| Formula | Symmetry | Case | Functional | Result | measured |
|---|---|---|---|---|---|
| SnSe | R-3m | - | r2SCAN+rVV10 | V/N 28.7 Å^3/atom | SnSe (Fm-3m): volume = 27.27 Å³/atom (diffraction) |
| chalcopyrite CdGeP2 | - | C-on-P substitution | r2SCAN with HSE06 band edges | charge-state transition level (0/−) referenced to the VBM 0.02 eV; charge-state transition level (0/−) under the CBM 1.65 eV | - |